First-principles data

Ba$_{2}$AuZn$_{3}$Al$_{4}$ [P-4m2, no. 115] was studied in r²SCAN, where its plasma energy equals 4.81 eV, its v$_{F}$,rms equals 6.39 ×10⁵ m/s, its resistivity–mean free path product (ρλ) equals 14.3 ×10⁻¹⁶ Ω m², its smallest principal plasma frequency equals 3.69 eV, its ω$_{p}$,max equals 5.28 eV and its resistivity scaling figure of merit ρλ for the best axis equals 11.8 ×10⁻¹⁶ Ω m².
pyrite-type SiN$_{2}$ was studied in r²SCAN, where its root mean square displacement (RMSD) of nitrogen atoms along a single axis at 0 K equals 4.2 pm, its root mean square displacement (RMSD) of nitrogen atoms along a single axis at room temperature equals 4.6 pm, its root mean square displacement (RMSD) of silicon atoms along a single axis at 0 K equals 3.6 pm and its root mean square displacement (RMSD) of silicon atoms along a single axis at room temperature equals 4.2 pm.
Within SevenNet-l3i5 (machine-learned potential), β-MoB$_{2}$ [R-3m, no. 166] is found to have a formation enthalpy of -0.46 eV atom⁻¹. In experiments on MoB2 (phase not stated), the formation enthalpy is -23 kcal/mol (298 K).
InAl$_{4}$As$_{4}$P [R3m, no. 160] was studied in GGA-PBEsol (remark: doubtful), where its mean high-frequency relative permittivity equals 10.02, its orientation-averaged phonon thermal conductivity at room temperature equals 18.25 W/m·K, its κ$_{ph}$(300 K) perpendicular to the c axis equals 23.36 W/m·K, its c-axis κ$_{lat}$ at room temperature equals 8.042 W/m·K, its orientation-averaged phonon thermal conductivity at room temperature for isotopically pure material equals 18.26 W/m·K and its isotropically averaged refractive index n(λ → ∞) equals 3.165.
The (11-20) surface of Ti4SnC2Se [P-6m2] (6.4 Å film) was studied in r²SCAN, where its avg. NN distance r$_{NN}$ equals 2.214 Å, its geometric slab thickness excluding atomic radii equals 6.083 Å and its shortest interatomic distance equals 2.017 Å.
Mo2VReTe8 [Imm2] (+2% biaxial strain in the (010) plane) was studied in GW (G₀W₀@r2SCAN), where its calculated band gap equals 0.58 eV.
Si [P2$_{1}$/m, no. 11] was studied in r2SCAN shifted to the HSE06 gap, where its long-wavelength refractive index equals 3.36, its ε$_{∞}$ equals 11.3, its n at 589 nm equals 3.85, its Δn(λ → ∞) equals 0.137, its birefringence value (Δn) at λ = 589 nm equals 0.288 and its direct absorption onset at α = 1 μm⁻¹ equals 2.00 eV. When Si (Fd-3m) is measured, the refractive index is 3.49 (median index) and the electronic permittivity is 12.
Within r²SCAN, TiRuRhIr [Pmmm, no. 47] is found to have a V$_{zz}$(Ti) of -0.63 ×10²¹ V/m², an EFG asymmetry (Ti) of 0.58, a size of the Ti NMR quadrupolar coupling C$_{Q}$ of 3.76 MHz and a highest Ti NQR frequency of 0.777 MHz.
Sc$_{4}$Pt$_{2}$Zn$_{3}$ [P-3m1, no. 164] was studied in r²SCAN, where its bare intraband plasma frequency ħω_p equals 2.89 eV, its minimum unscreened ħω_p over polarizations equals 2.49 eV, its energy of the lowest plasmon mode equals 13.05 eV, its negative of the ratio of the real to the imaginary part of the permittivity at 633 nm equals 0.61, its solar absorptance of an opaque sample equals 41 % and its light transmittance τ$_{v}$ of a 10 nm layer equals 37 %.
Within r²SCAN, Pb$_{3}$ZrTi$_{2}$O$_{9}$ [Cm, no. 8] is found to have a temperature derivative of the conduction band minimum energy at room temperature without thermal expansion of -0.13 meV/K, a CBM ZPR (fixed lattice) of -172 meV and a fixed-lattice ΔE$_{CBM}$(300 K) of -193 meV.
NaCuAlF$_{6}$ [P-31c, no. 163] was studied in r²SCAN, where its atomic volume equals 12.0 Å³/atom.
Within r²SCAN, BaAg3Al2 [Cmcm] is found to have a small-sphere absorption in water over the 400–700 nm range of 20 μm²/μm³ and a small-sphere absorption in water over the 700–1350 nm range of 5.6 μm²/μm³.